DFT results

Crystal; Space group; System; measured; Functional; Mean atomic volume [A^3/atom]
Cu2MnTe3; Imm2; -; -; r²SCAN; 26.6
MgNY3; Pm-3m; ε_biax = +3% in the (001) plane; -; GGA-PBEsol; 23.3
antifluorite dimagnesium silicide; -; -; volume = 21.22 Å³/atom (diffraction); GGA-PBEsol; 21.1
Al2SSe2; I4_1md; -; -; r²SCAN; 27.3
Co2CuVZr2; P1; -; -; GGA-PBEsol; 14.2
ordered Zr0.5Ti1.5CoNiGe2; Pm; P = 6 GPa; -; r²SCAN+rVV10; 13.5
calcium wolframate; C2/c; -; CaWO4 (I41/a): volume = 13.03 Å³/atom (diffraction); r²SCAN; 12.7
orthorhombic mercury monoxide; -; ε_biax = +2% in the (001) plane; unstrained HgO (Pnma): volume = 16.07 Å³/atom (diffraction); rVV10; 17.4
GeSc4Te3; Cmmm; chemically ordered, P2/m; -; GGA-PBEsol; 23.6
4H-metallic silver; -; -; volume = 18.04 Å³/atom (diffraction); r²SCAN; 17.3
IrO8Ru3; Immm; -; -; r²SCAN; 10.5
SrLa7Y24O48; P-1; -; -; HSE; 15.7
C2CdNiO6; R-3; ε_biax = -1% in the (0001) plane; -; GGA-PBEsol; 9.9
Al8CuRu3; C2/m; -; -; GGA-PBEsol; 13.8
Sr5In2; Ibam; -; -; r²SCAN; 40.4
ordered Na0.5Li0.5AlO2; R-3m; periodic 2/2 multilayer; -; r²SCAN; 8.7
La2O6PdSi; Pmma; -; -; r²SCAN; 13.3
Ca4VO5; R-3m; -; -; r²SCAN; 12.8
PtCuAl4; R-3m; -; -; MACE-MPA-0 (machine-learned potential); 16.8
CuGaPt2; Cmmm; -; -; rev-vdW-DF2; 14.3
Ca3PdSb3; C2/m; -; -; r²SCAN+rVV10; 26.6
Mn8NiO16Zn3; P-4m2; -; -; PBE+U; 11.2
GeNiRuSi; P2_1; -; -; GGA-PBEsol; 12.6
La2Rh; Pnnm; -; -; r²SCAN; 33.0
ThGeC6; P63mc; -; -; GGA-PBEsol; 23.8
BiMg3N; Pm-3m; -; -; r²SCAN; 16.9
AgCuIrMg3Y3; P-6; -; -; r²SCAN; 21.9
GeTi2; P-62m; -; -; optB88-vdW; 16.4
Cu2SiTe4Zn; P1; -; -; HSE; 27.0
CdCs3GaO4; P2_12_12_1; -; -; r²SCAN; 22.4
AsSc4Te4; I4/m; -; -; BEEF-vdW; 27.4
Sb2Zn; P2_1/c; -; -; HSE; 31.4